Calculated properties

Formula  Symmetry  Method  Bulk modulus [GPa]  experimental value
Ba₂YbB₂O₆Cl  #11  r2SCAN meta-GGA  77  -
Pt₂S₃  #166  r2SCAN+rVV10  60  -
HfTiNb6  Cmmm  r2SCAN meta-GGA  152  -
Ta4Nb4V  I4/mmm  r2SCAN meta-GGA  179  -
RePd2  P-3m1  r2SCAN meta-GGA  248  -
Ba2PtO2  I4/mmm  r2SCAN meta-GGA  79  -
SnNb₂C MAX phase  #194  r2SCANh  180  bulk modulus 180 GPa (MAX phase)
Ru₅Cr  #38  r2SCAN meta-GGA  286  -
K2Ca(CO3)2  R-3m  r2SCAN0, Reuss's bound, as under hydrostatic pressure  50  bulk modulus 48.8 GPa (single crystal, 298 K, single-crystal synchrotron XRD in helium to 6 GPa)
InCoTeO₆  #149  r2SCAN+U  185  -
ScAg4Zn5  P4/mmm  r2SCAN meta-GGA  100  -
BaCaAl2Bi4  Imma  PET-OMAD-S (machine-learned potential)  33  -
Co₄Mn₃Si  #139  r2SCAN meta-GGA  220  -
ZrPt  Cmcm  r2SCAN+rVV10  183  -
Ca₂SrB₁₈  #123  r2SCAN meta-GGA  155  -
Cr₂Sc₅C₇  #65  r2SCAN meta-GGA  154  -